Task: estimate the r²SCAN result for CaNi4Zn (P-6m2).
Answer: magnetic moment 0.19 μB per atom

Q: What does r²SCAN give for the KHo(CO$_3$)$_2$(001) surface (#15) (remark: 4f levels left out)?
A: The surface ionization energy is 6.80 eV.

Q: What does r2SCAN+rVV10 shifted to the HSE06 gap give for KCaAs (#129)?
A: The refractive index at long wavelengths is 2.36, the electronic permittivity is 5.58, the refractive index at 589 nm is 2.69, the birefringence at long wavelengths is 0.047, the birefringence at 589 nm is 0.053 and the onset of direct absorption at 1 per μm is 2.42 eV.

Task: estimate the r2SCAN+rVV10 result for the Ag$_2$BeSnTe$_4$(001) surface (#121) (terminated by a half-occupied layer of Ag, with 2 Te beneath).
Answer: surface energy 0.42 J/m²

Task: estimate the r2SCAN+rVV10 with HSE06 band edges result for an aluminum dopant on a magnesium site (Al$_\text{Mg}$) in BaMg$_2$P$_2$ (#164).
Answer: transition level above valence band (+1/0) 1.76 eV and transition level below conduction band (+1/0) 0.03 eV

Q: What does r²SCAN give for Sc$_4$NbRh$_5$ (#123)?
A: The mean Bader basin volume (Sc) is 10.0 Å³, the mean Bader basin volume (Nb) is 14.2 Å³ and the mean Bader basin volume (Rh) is 21.9 Å³.

Task: estimate the r²SCAN result for LaMg$_2$GaGe (#107).
Answer: resistivity times mean free path along worst axis 28.6 ×10⁻¹⁶ Ω m² and spin polarisation of current 24 %

Task: estimate the r2SCAN with HSE06 band edges result for interstitial Lu in Lu2Si2O7 (C2/m) (in the growth that favours it most) (remark: further charges may be stable).
Answer: formation energy with Fermi level in mid gap 1.86 eV

Task: estimate the r²SCAN result for Ag2Zr3OF12 (R-3m).
Answer: energy above hull 0.0 meV/atom, cohesive energy 5.42 eV/atom and density 5.34 g/cm³

Task: estimate the HSE06+SOC result for electrons in YbMg2Sb2 (P-3m1).
Answer: Seebeck coefficient at 600 K (doping 1e+18 per cm³) -561 μV/K, Seebeck coefficient at 600 K (doping 1e+19 per cm³) -367 μV/K, Seebeck coefficient at 600 K (doping 1e+20 per cm³) -183 μV/K and Seebeck coefficient at 600 K (doping 1e+21 per cm³) -58 μV/K

Q: What does r2SCAN+SOC give for TaFeSi (#62)?
A: The orbital moments (spins along b, Fe) is 0.117 μB and the orbital moments (spins along c, Fe) is 0.100 μB.

Task: estimate the r²SCAN result for HfZrN$_2$ (#166).
Answer: colour CIELAB (L*) 96, colour CIELAB (a*) -2, colour CIELAB (b*) 8 and colour CIELAB (C*) 8

Q: What does r²SCAN give for NiZn$_2$ (#62)?
A: The states at the Fermi level is 0.29 per eV per atom.

Experiment gives SiS2 (I-42d) a volume of 21.34 Å³/atom (diffraction).
Task: estimate the GGA-PBEsol result for silicon(IV) sulfide (#140).
Answer: volume 17.0 Å³ per atom

Q: What does r²SCAN give for NbMoCo$_{10}$ (#148)?
A: The magnetic moment is 1.11 μB per atom.

Q: What does GGA-PBEsol give for Al2PSb (Pmc21) (-1% biaxial strain in the (001) plane)?
A: The lowest optical phonon at the zone centre (negative if imaginary) is 48.39 cm⁻¹, the mean lattice thermal conductivity at 300 K is 23.70 W/(m K) and the mean lattice thermal conductivity at 300 K with a single isotope of each element is 24.00 W/(m K).

Q: What does r2SCAN+rVV10 give for pyrite-type PdAs$_2$ (111) grown on rhombohedral GeSb$_2$Te$_4$ (0001) (remark: this method failed a lab check: work of separation)?
A: The work of separation is 0.83 J/m².

Task: estimate the HSE06 result for Ba3CoSb2O9 (P63/mmc).
Answer: calculated least direct gap 3.62 eV and calculated band gap with spin-orbit coupling 3.58 eV

Q: What does HSE06 give for the neutral silicon self-interstitial (Si$_\text{i}$) in Zr$_3$Ni$_4$Si$_4$ (#71) (33-atom host supercell)?
A: The density of states within about 0.4 eV of the Fermi level is 0.291 states/eV per atom.

Task: estimate the r²SCAN result for Cu$_7$O$_6$ (#10).
Answer: density 6.31 g/cm³ and cohesive energy 4.08 eV/atom

Task: estimate the r2SCAN+rVV10 and r2SCAN result for GaAl$_2$Sb$_3$ (#9) (remark: signs depend on the cell's orientation).
Answer: piezoelectric strain coefficient (d11) 1.2 pC/N, piezoelectric strain coefficient (d12) -1.2 pC/N, piezoelectric strain coefficient (d13) 0.0 pC/N, piezoelectric strain coefficient (d15) 1.8 pC/N, piezoelectric strain coefficient (d24) 1.6 pC/N and piezoelectric strain coefficient (d26) -2.5 pC/N

Q: What does r²SCAN give for Sc$_2$Mg$_3$Ag$_3$ (#160)?
A: The mean Bader basin volume (Sc) is 13.0 Å³, the mean Bader basin volume (Mg) is 8.7 Å³ and the mean Bader basin volume (Ag) is 34.8 Å³.

Task: estimate the PBEsol+DMFT result for TiSi2-type titanium digermanide (+1% axial strain in the [100] direction).
Answer: largest lasting moment of a d shell in the paramagnet 0.077 μB, largest instantaneous moment of a d shell 1.638 μB and mass enhancement of the quasiparticles 1.114

Q: What does r²SCAN give for Hf$_2$NH (#156)?
A: The bulk modulus is 204 GPa.